Compound & Symmetry & Case & experimental value & Theory & Result \\
\hline
NaLiTlCl3 & P21/m & - & - & r²SCAN+rVV10 & magnitude of the Li quadrupole coupling constant 0.048 MHz; highest Li NQR frequency 0.024 MHz; principal EFG component Vzz at the Tl site 5.05 ×10²¹ V/m²; ηQ(Tl) 0.80 \\
tetragonal Hf₃Pd₁₂Ga & #123 & - & - & DFT (r2SCAN) & density of states at the Fermi level with spin-orbit coupling 0.13 per eV per atom \\
rhombohedral KCrS₂ & #160 & - & KCrS2 (R-3m): ordered moment 3.04 μB (for Cr, by neutron scattering) & r²SCAN+rVV10 & highest spin moment of any atom 2.953 μ_B \\
monoclinic In₁₀SnS₁₄ & #6 & - & - & hybrid DFT (HSE06) & theoretical band gap Eg 1.67 eV \\
YZn (100) grown on Ba₂OTe (001) & - & - & - & r²SCAN+rVV10 & minimum atom–atom distance between film and substrate 2.80 angstrom; interface dipole 1.75 eV \\
YThPd6 & P4/mmm & - & - & DFT (r2SCAN) & ratio of absorption cross-section to particle volume for a small sphere suspended in water at wavelengths of 400 to 700 nm 7.4 μm²/μm³; ratio of absorption cross-section to particle volume for a small sphere suspended in water at wavelengths of 700 to 1350 nm 2.2 μm²/μm³ \\
pyrochlore Lu₂Ti₂O₇ & #227 & (100) surface plane, terminated by half a layer of Lu₂Ti₂ over O, from the bulk band edges & - & DFT (r2SCAN) & VBM depth below vacuum 3.24 eV \\
Ti2SiMoC4 & P3m1 & -3% biaxial strain in the (0001) plane, other dimensions held & - & DFT (r2SCAN) & average nearest-neighbour interatomic distance 1.933 angstrom; distance from molybdenum to the closest atom in its first coordination shell 1.937 angstrom; maximum distance from Mo to its first-shell neighbors 2.057 angstrom \\